{"compound": "TlBiTe2", "space_group": "R-3m", "method": "HSE06 with spin–orbit coupling", "σ/τ (undoped, 300 K) [×10¹⁸ per Ω m s]": 0.53, "σ/τ (undoped, 600 K) [×10¹⁸ per Ω m s]": 2.8, "σ/τ (undoped, 900 K) [×10¹⁸ per Ω m s]": 6.8}
{"compound": "AsS2Tl", "space_group": "P2_1/c", "method": "HSE06 hybrid DFT", "average volume per atom [Å³/atom]": 28.2, "lab value": "volume = 25.86 Å³/atom (diffraction)"}
{"compound": "Cs2F6IrNa", "space_group": "Fm-3m", "system": "(210) surface plane", "method": "r2SCAN meta-GGA", "remark": "may be polar", "surface energy per unit area [J m⁻²]": 0.54}
{"compound": "C9H9NO2S", "space_group": "P-1", "method": "r²SCAN+rVV10 shifted to the HSE06 gap", "n(0)": 1.73, "ε_inf": 3.00, "optical constant n at 589 nm": 1.77, "optical anisotropy Δn in the long-wavelength limit": 0.311, "589 nm birefringence": 0.342, "V-number": 29}
{"compound": "IrTaTi2", "space_group": "P4_2/mmc", "method": "DFT (PBEsol)", "E_f [eV atom⁻¹]": -0.57}
{"compound": "AsAuCuO4", "space_group": "I-4", "method": "r2SCAN meta-GGA", "electronic DOS in a window of about ±0.2 eV centered on the Fermi energy [states/eV per atom]": 0.433}
{"compound": "Y2CoPt4Ga3", "space_group": "P-4m2", "method": "r2SCAN meta-GGA", "EFG Vzz (Y) [×10²¹ V/m²]": 3.52, "(Vxx − Vyy)/Vzz at the Y site": 0.10, "(Vxx − Vyy)/Vzz at the Co site": 0.00}
{"compound": "O3Sn2", "space_group": "R-3", "system": "oxygen-site vacancy", "method": "r²SCAN+rVV10 with HSE06 band edges", "transition level ε(2+/1+) measured from the VBM [eV]": 0.33, "transition level ε(2+/1+) measured down from the CBM [eV]": 2.89, "transition level ε(1+/0) measured from the VBM [eV]": 0.41, "transition level ε(1+/0) measured down from the CBM [eV]": 2.80, "transition level ε(0/1−) measured from the VBM [eV]": 2.22, "transition level ε(0/1−) measured down from the CBM [eV]": 0.99}
{"compound": "Hf8MoV", "space_group": "P2_1/m", "system": "superlattice, 2/2 stacking", "method": "DFT (PBEsol)", "E_f [eV atom⁻¹]": 0.08}
{"compound": "L10 GaMn", "method": "DFT (PBEsol)", "remark": "not the ground state", "cell length a [angstrom]": 2.779, "cell parameter along the c axis [angstrom]": 3.302, "mass density [g/cm^3]": 8.121, "mean nearest-neighbour distance [angstrom]": 2.566, "minimum distance from Mn to its nearest neighbors [angstrom]": 2.566, "largest Mn–ligand distance in the first coordination shell [angstrom]": 2.779}
{"compound": "B4Ir4Y", "space_group": "P4_2/n", "system": "holes", "method": "r²SCAN with spin–orbit coupling", "remark": "The undoped crystal's own electrons and holes change the coefficient by 10 μV/K or more up to 10²¹ per cm³ at 300 K, up to 10²¹ at 600 K and up to 10²¹ at 900 K, and the second set's often at heavier doping and lower temperature too. Those values hang on the overlap, and on giving electrons and holes the same relaxation time. r2SCAN can close a real gap. HSE06 gives these bands no gap", "S at carrier concentration 1e+18 cm⁻³ and T = 300 K [uV/K]": 9, "S at carrier concentration 1e+19 cm⁻³ and T = 300 K [uV/K]": 9, "S at carrier concentration 1e+20 cm⁻³ and T = 300 K [uV/K]": 8, "S at carrier concentration 1e+21 cm⁻³ and T = 300 K [uV/K]": 0}
{"compound": "antiperovskite BPbSc3", "method": "r2SCAN meta-GGA", "electronic density of states N(EF) with SO coupling [per eV per atom]": 0.22}
{"compound": "F3O2V2", "space_group": "P-1", "method": "r²SCAN+U", "remark": "without LO-TO splitting", "highest Γ-point phonon frequency [cm-1]": 719}
{"compound": "Ruddlesden-Popper Fe2O6Sr3", "method": "BEEF-vdW", "remark": "not the ground state", "electronic DOS in a window of about ±0.4 eV centered on the Fermi energy [states/eV per atom]": 0.414, "spin polarization near the Fermi level [%]": -71.74, "maximum site-projected spin moment [Bohr magnetons]": 3.494}
{"compound": "Sc6S2OSe6", "space_group": "Imm2", "system": "-2.4% biaxial strain in the (001) plane", "method": "PET-MAD-S 1.6 (machine-learned potential)", "average volume per atom [Å³/atom]": 31.0}
{"compound": "Cu4La3O10Sr", "space_group": "Pm", "method": "r2SCAN meta-GGA", "maximum spin moment within an atomic sphere [Bohr magnetons]": 0.43}
{"compound": "YBiS3", "space_group": "P21/m", "system": "electrons", "method": "HSE06 with spin–orbit coupling", "maximum PF/τ at 300 K [×10¹⁰ W/(m K² s)]": 9.8, "maximum PF/τ at 600 K [×10¹⁰ W/(m K² s)]": 22, "maximum PF/τ at 900 K [×10¹⁰ W/(m K² s)]": 32}
{"compound": "Li4TaVO6", "space_group": "C2", "method": "r²SCAN+U", "E_above_hull [meV atom⁻¹]": 11, "mass density [g/cm^3]": 5.36, "formation enthalpy with spin-orbit coupling [eV atom⁻¹]": -2.671}
{"compound": "C5H10N2O5", "space_group": "C2/c", "method": "rVV10", "cell length a [angstrom]": 18.89, "b-axis length [angstrom]": 6.443, "cell parameter along the c axis [angstrom]": 6.244, "mass density [g/cm^3]": 1.558, "mean nearest-neighbour distance [angstrom]": 1.108, "interaxial angle β in the conventional cell [deg]": 90.44, "lab value": "a = 18.725, b = 6.512, c = 6.421 Å (150 K, X-ray diffraction, on the paper's own axes)"}
{"compound": "AlCu2MgS4", "space_group": "I-42m", "method": "r2SCAN meta-GGA", "copper site moment [Bohr magnetons]": 0.26, "sulfur site moment [Bohr magnetons]": 0.07}
{"compound": "P63/mmc RhTe(10-10) on Pmn21 TaIrTe4(001)", "method": "r²SCAN+rVV10", "ideal work of separation [J m⁻²]": 0.327, "smallest cross-interface atomic separation [angstrom]": 3.32, "junction contact potential [eV]": 0.219}
{"compound": "CdCl2/MgPSe3 van der Waals heterostructure", "method": "r²SCAN+rVV10", "binding energy per unit area [meV Å⁻²]": 10.1, "d_interlayer [angstrom]": 3.50, "interface dipole energy [eV]": -0.0380}
{"compound": "Fr3Ga8In", "space_group": "I-4m2", "method": "r2SCAN meta-GGA", "closest Ga–Ga contact distance [angstrom]": 2.46, "NN In–Ga separation [angstrom]": 2.77, "NN Fr–Ga separation [angstrom]": 3.81, "closest Fr–Fr contact distance [angstrom]": 3.82}
{"compound": "In2Li2S6Si", "space_group": "Cc", "method": "rev-vdW-DF2", "cell length a [angstrom]": 12.126, "b-axis length [angstrom]": 7.005, "cell parameter along the c axis [angstrom]": 12.117, "angle between the a and c axes [deg]": 110.33, "lab value": "a = 12.074, b = 7.022, c = 12.08 Å (single crystal, 296 K, single-crystal diffraction, on the paper's own axes)"}
{"compound": "BaN2Ti", "space_group": "I-42d", "method": "r²SCAN+D3(BJ)", "electron effective mass [mₑ]": 1.56}
{"compound": "CdCu2Se2SiTe2", "space_group": "Fmm2", "system": "nitrogen substitutional on selenium", "method": "HSE06 hybrid DFT", "transition level ε(0/1−) measured from the VBM [eV]": 0.04, "transition level ε(0/1−) measured down from the CBM [eV]": 1.14}
{"compound": "CdIn4P4Se", "space_group": "R3m", "method": "SevenNet-0 (machine-learned potential)", "second-order elastic constant C44 [GPa]": 19.78, "Hill-averaged Poisson ratio": 0.304, "longitudinal sound velocity vl (polycrystalline) [km/s]": 4.256, "transverse wave speed cT in a polycrystalline solid [km/s]": 2.259, "Debye characteristic temperature from elastic data [K]": 250.4}
{"compound": "H5Pa2", "space_group": "Ibam", "method": "r2SCAN meta-GGA", "closest H–H contact distance [angstrom]": 2.11, "NN Pa–H separation [angstrom]": 2.28}
{"compound": "CaWO4(112) (scheelite structure)/Ca(001) interface", "method": "r²SCAN+rVV10 with HSE06 band edges", "electron barrier height [eV]": 0.82}
{"compound": "Ag2CaCl9Rb3", "space_group": "P-3m1", "method": "r²SCAN+rVV10", "Re(ε) at 633 nm": 0.56, "imaginary dielectric function ε2(633 nm)": 1.1}
{"compound": "Ir3Si5U2", "space_group": "Ibam", "method": "r2SCAN meta-GGA", "ρ × λ (worst axis) [×10⁻¹⁶ Ω m²]": 61.3}
{"compound": "Ag7Al", "space_group": "Fm-3m", "method": "r²SCAN+SOC", "electronic DOS in a window of about ±0.2 eV centered on the Fermi energy [states/eV per atom]": 0.191}